Laboratory data

YMnO3 (hexagonal, P63cm, 30 atoms per cell, polycrystal, 298 K, X-ray diffraction) by measurement -> conventional cell volume 371 Å³
Sc (hcp, P63/mmc, 2 atoms per cell, 298 K) by measurement -> conventional cell volume 50 Å³
MgLiSb (F-43m, 12 atoms per cell) by measurement -> conventional cell volume 289 Å³
Na2Mg(CO3)2 (R-3, hexagonal axes, 33 atoms per cell) by measurement -> conventional cell volume 352 Å³
SiO2 (C222, Z = 32, diffraction) by measurement -> conventional cell volume 1660 Å³
K2In3CuSe6 (C2/c, Z = 8, 293 K, diffraction) by measurement -> conventional cell volume 2770 Å³
K2RbGdV2O8 (P-3m1, 14 atoms per cell, diffraction) by measurement -> conventional cell volume 238 Å³
LaSi2Au2 (I4/mmm, Z = 2, diffraction) by measurement -> conventional cell volume 192 Å³